Calculations on GaAsO3 in R3m with PBEsol0+SOC (remark: without LO-TO splitting) yield a highest zone-center phonon of 804 cm-1.
With DFT-PBEsol, we obtain for calcite (calcium carbonate) (at 2.5 GPa) (remark: without LO-TO splitting) a highest zone-center phonon of 1447 cm-1. Experimentally, CaCO3 (calcite, R-3c) has a highest zone-centre phonon of 1440 cm⁻¹ (powder, film, micro-Raman).
With r2SCANh, we obtain for beta-NaFeO2-type cadmium germanium nitride (remark: without LO-TO splitting) a highest zone-center phonon of 825 cm-1.
With DFT-r2SCAN, we obtain for lanthanum iron iridium silicide (La2FeIr4Si3) in P-4m2 (remark: not the ground state; without LO-TO splitting) a highest zone-center phonon of 419 cm-1.
Calculations on strontium silver silicide (SrAgSi3) in I4mm (+2.4% biaxial (110) strain at constant perpendicular cell length) with DFT-HSE06 (remark: without LO-TO splitting) yield a highest zone-center phonon of 334 cm-1.
Calculations on BaSrSb2O4Cl2 in Amm2 with DFT-PBEsol (remark: without LO-TO splitting) yield a highest zone-center phonon of 583 cm-1.
With Stillinger-Weber (force field), we obtain for HgCd3Se3Te in P3m1 (remark: without LO-TO splitting) a highest zone-center phonon of 253 cm-1.
Calculations on SrCd2Al3 in P6/mmm with PET-OMAD-S (machine-learned potential) (remark: without LO-TO splitting) yield a highest zone-center phonon of 302 cm-1.
Calculations on the Sc-Au-In compound Sc4AuIn3 in P4/mmm with DFT-PBEsol (remark: without LO-TO splitting) yield a highest zone-center phonon of 246 cm-1.
With rVV10, we obtain for NSe2O in P-1 (remark: without LO-TO splitting) a highest zone-center phonon of 765 cm-1.
Calculations on barium silver fluoride (BaAgF5) in P-1 with DFT-r2SCAN (remark: without LO-TO splitting) yield a highest zone-center phonon of 590 cm-1.
With DFT (LDA), we obtain for YClBr2 in C2/m ((001)-plane biaxial strain: +2.25%) (remark: without LO-TO splitting) a highest zone-center phonon of 263 cm-1.
Calculations on lanthanum tungsten oxide (La2WO6) in Pmn2_1 with DFT-r2SCAN (remark: without LO-TO splitting) yield a highest zone-center phonon of 887 cm-1.
Calculations on cesium lead chloride (Cs4PbCl6) in R-3c with r2SCAN+rVV10 (remark: without LO-TO splitting) yield a highest zone-center phonon of 200 cm-1.
With r2SCAN+rVV10, we obtain for strontium phosphide (Sr5P8) in C2/m (remark: without LO-TO splitting) a highest zone-center phonon of 444 cm-1.
With DFT-PBEsol, we obtain for SrMgZn2Ge2 in P-3m1 (-0.8% biaxial strain in the (0001) plane) (remark: without LO-TO splitting) a highest zone-center phonon of 231 cm-1.
With PET-OMat-S (machine-learned potential), we obtain for the Co-Ag-Cu compound Co2AgCu2 in I4mm (remark: without LO-TO splitting) a highest zone-center phonon of 256 cm-1.
Calculations on Sr2Cd3ZnGa4 in P-4m2 with DFT-r2SCAN (remark: without LO-TO splitting) yield a highest zone-center phonon of 186 cm-1.
Calculations on Hg2Ga2S3Se in Cm with r2SCAN+rVV10 (remark: without LO-TO splitting) yield a highest zone-center phonon of 349 cm-1.
With DFT-PBEsol, we obtain for gold gallium sulfide (AuGaS2) in I-42d (remark: without LO-TO splitting) a highest zone-center phonon of 346 cm-1.
With DFT-r2SCAN, we obtain for Ba2Nb6O15(TeO3)2 in C2/m (remark: has imaginary modes; without LO-TO splitting) a highest zone-center phonon of 957 cm-1.
With PET-OMAD-S (machine-learned potential), we obtain for potassium lanthanum ruthenium oxide (K2LaRuO6) in Fm-3m (remark: without LO-TO splitting) a highest zone-center phonon of 772 cm-1.
Calculations on Cd4SnSe2Te3 in Imm2 with PET-OMAD-S (machine-learned potential) (remark: without LO-TO splitting) yield a highest zone-center phonon of 144 cm-1.
With PET-OMAD-S+D3(BJ) (machine-learned potential), we obtain for CBrN in P4/nmm (at 1.5 GPa) (remark: without LO-TO splitting) a highest zone-center phonon of 2211 cm-1. In experiments on CBrN (Pmmn) at ambient pressure, the highest zone-centre phonon is 2190 cm⁻¹ (polycrystal, 78 K, Raman).
With DFT-r2SCAN, we obtain for KNaPrNbO5 in P4/nmm (remark: without LO-TO splitting) a highest zone-center phonon of 811 cm-1.
Calculations on LiThNTe in R-3m with DFT-PBEsol (remark: without LO-TO splitting) yield a highest zone-center phonon of 559 cm-1.
With r2SCAN+rVV10, we obtain for Rb2TeSe2 in Cmc21 (remark: without LO-TO splitting) a highest zone-center phonon of 216 cm-1.
Calculations on the Mn-Co-Al compound Mn2CoAl in F-43m ((110)-plane biaxial strain: +3%) with N12 (remark: doubtful; without LO-TO splitting) yield a highest zone-center phonon of 426 cm-1.
Calculations on Lu6TeO12 in R-3 with DFT-r2SCAN (remark: without LO-TO splitting) yield a highest zone-center phonon of 713 cm-1.
With DFT-PBEsol, we obtain for In6N2P3As in P3m1 (remark: without LO-TO splitting) a highest zone-center phonon of 507 cm-1.
Calculations on SrBiBS4 in C2/m (+2.4% biaxial strain in the (100) plane, other dimensions held) with DFT-PBEsol (remark: without LO-TO splitting) yield a highest zone-center phonon of 881 cm-1.
Calculations on TaSi in Pnma (+1% uniaxial strain along [001], other dimensions held) with DFT-PBEsol (remark: without LO-TO splitting) yield a highest zone-center phonon of 437 cm-1.